Computed values

[PBE] CuAl (P-6m2): electronic density of states near the Fermi level (within about 0.2 eV) = 0.257 states/eV per atom, Fermi-surface average of vF = 8.527 10⁵ m/s, directionally averaged bare plasma frequency = 6.375 eV, bare in-plane plasma frequency ωp,ab = 6.365 eV, unscreened plasma frequency along c = 6.396 eV, ρ × λ (directional average) = 12.46 10⁻¹⁶ Ω m²
[PBEsol] rock-salt NbC, -0.75% uniaxial strain parallel to [001]: electronic density of states near the Fermi level (within about 0.2 eV) = 0.360 states/eV per atom, Fermi-surface average of vF = 8.217 10⁵ m/s, directionally averaged bare plasma frequency = 7.609 eV, bare in-plane plasma frequency ωp,ab = 7.589 eV, unscreened plasma frequency along c = 7.650 eV, ρ × λ (directional average) = 7.049 10⁻¹⁶ Ω m²
[LDA] Pd3Pb (Pm-3m) (remark: doubtful: the average over energy may be far from the value at the Fermi level itself, and can even change the other way): electronic density of states near the Fermi level (within about 0.2 eV) = 0.310 states/eV per atom
[RPBE] WRuSi (F-43m) (remark: doubtful): electronic density of states near the Fermi level (within about 0.2 eV) = 0.074 states/eV per atom
[PBEsol] LiPdAl2 (Fm-3m, cubic): electronic density of states near the Fermi level (within about 0.2 eV) = 0.224 states/eV per atom, Fermi-surface average of vF = 10.73 10⁵ m/s, arithmetic mean of the Voigt and Reuss shear moduli = 61.58 GPa, polycrystalline Young's modulus (Hill) = 156.6 GPa, C11 = 151.9 GPa, C12 = 95.29 GPa
[rSCAN] 2H-Ag: electronic density of states near the Fermi level (within about 0.2 eV) = 0.274 states/eV per atom
[LDA] bcc V, under an applied pressure of 8 GPa: electronic density of states near the Fermi level (within about 0.2 eV) = 1.611 states/eV per atom, Fermi-surface average of vF = 4.386 10⁵ m/s, directionally averaged bare plasma frequency = 9.086 eV, ρ × λ (directional average) = 3.140 10⁻¹⁶ Ω m² [experiment: V (Im-3m) at ambient pressure: plasma energy = 4.92 eV (from infrared Drude fit, optical)]
[LDA] 3R-CaSi2, +1.2% uniaxial strain parallel to [1-100]: electronic density of states near the Fermi level (within about 0.2 eV) = 0.249 states/eV per atom, Fermi-surface average of vF = 4.116 10⁵ m/s
[PBE] Ni3S2 (R32, rhombohedral): electronic density of states near the Fermi level (within about 0.2 eV) = 0.419 states/eV per atom
[PBE] alpha-Sn, +1.5% equibiaxial strain in (001): electronic density of states near the Fermi level (within about 0.2 eV) = 0.098 states/eV per atom, ΔE vs. the undeformed cell = 2.592 meV atom⁻¹, half-trace of the in-plane stress tensor (compression negative) = 0.764 GPa
[PBE] PtSnO2 (R-3m, rhombohedral): electronic density of states near the Fermi level (within about 0.2 eV) = 0.391 states/eV per atom
[PBE] WTaAl2 (P4/mmm, tetragonal): electronic density of states near the Fermi level (within about 0.2 eV) = 0.606 states/eV per atom, Fermi-surface average of vF = 4.845 10⁵ m/s
[LDA] ZrTe (P-6m2, hexagonal) (remark: doubtful): electronic density of states near the Fermi level (within about 0.2 eV) = 0.149 states/eV per atom
[LDA] bcc Ba, under an applied pressure of 3 GPa (remark: doubtful): electronic density of states near the Fermi level (within about 0.2 eV) = 0.958 states/eV per atom
[WC] B2 ScCu (Pm-3m): electronic density of states near the Fermi level (within about 0.2 eV) = 0.682 states/eV per atom, Fermi-surface average of vF = 4.797 10⁵ m/s
[PBE] NaAlSi (P4/nmm, tetragonal): electronic density of states near the Fermi level (within about 0.2 eV) = 0.136 states/eV per atom
[WC] AlB2-type ScB2 (P6/mmm): electronic density of states near the Fermi level (within about 0.2 eV) = 0.308 states/eV per atom, Fermi-surface average of vF = 6.022 10⁵ m/s
[PBEsol] Hg (P6/mmm, hexagonal): electronic density of states near the Fermi level (within about 0.2 eV) = 0.192 states/eV per atom, Fermi-surface average of vF = 11.88 10⁵ m/s, C11 = 40.27 GPa, C12 = 37.93 GPa, C13 = 27.79 GPa, C33 = 38.80 GPa
[PBE] Mo2RhPt (P4mm, tetragonal): electronic density of states near the Fermi level (within about 0.2 eV) = 0.681 states/eV per atom, Fermi-surface average of vF = 4.657 10⁵ m/s
[PBE] FeCoPd (I4mm, tetragonal), (100) surface, d_slab = 5.6 Å: electronic density of states near the Fermi level (within about 0.2 eV) = 0.832 states/eV per atom, spin polarisation in the vicinity of the Fermi level = -57.41 %, largest single-site spin moment (m_max) = 2.981 Bohr magnetons
[PBE+D3] Ga2NP (P3m1, trigonal), -3% equibiaxial strain in (0001): electronic density of states near the Fermi level (within about 0.2 eV) = 0.095 states/eV per atom
[BLYP] Au (Fm-3m): electronic density of states near the Fermi level (within about 0.2 eV) = 0.306 states/eV per atom, Fermi-surface average of vF = 13.11 10⁵ m/s, arithmetic mean of the Voigt and Reuss shear moduli = 6.91 GPa, polycrystalline Young's modulus (Hill) = 20.26 GPa, C11 = 109.3 GPa, C12 = 98.71 GPa [experiment: shear modulus = 27 GPa, Young's modulus = 77 GPa (298 K, commercial purity), C11 = 186 GPa (single crystal, 298 K, adiabatic), C12 = 161 GPa (single crystal, 298 K)]
[LDA] Au2CuAl (I-4m2, tetragonal): electronic density of states near the Fermi level (within about 0.2 eV) = 0.233 states/eV per atom
[PBEsol] RhS2 (P4_2/mnm, tetragonal): electronic density of states near the Fermi level (within about 0.2 eV) = 1.187 states/eV per atom